{"compound": "LuYO₂(O₂)", "space_group": "Cm", "method": "an estimate of Ce³⁺'s light (r2SCAN+U ΔSCF and a learned potential's force constants)", "Ce(III) luminescence Stokes shift (est.) [eV]": 0.43, "predicted full width at half maximum of each of the two Ce³⁺ emission sub-bands at room temperature [meV]": 304}
{"compound": "Ca₂BN₂H", "space_group": "Pnma", "method": "an estimate of Ce³⁺'s light (r2SCAN+U ΔSCF and a learned potential's force constants)", "Ce(III) luminescence Stokes shift (est.) [eV]": 0.49, "predicted full width at half maximum of each of the two Ce³⁺ emission sub-bands at room temperature [meV]": 303}
{"compound": "RbLuO₂", "space_group": "R3̄m", "method": "an estimate of Ce³⁺'s light (PBEsol ΔSCF and a learned potential's force constants)", "Ce(III) luminescence Stokes shift (est.) [eV]": 0.26, "predicted full width at half maximum of each of the two Ce³⁺ emission sub-bands at room temperature [meV]": 221}
{"compound": "La₃Si₆N₁₁", "space_group": "P4bm", "method": "an estimate of Ce³⁺'s light (r2SCAN+U ΔSCF and a learned potential's force constants)", "Ce(III) luminescence Stokes shift (est.) [eV]": 0.38, "predicted full width at half maximum of each of the two Ce³⁺ emission sub-bands at room temperature [meV]": 264}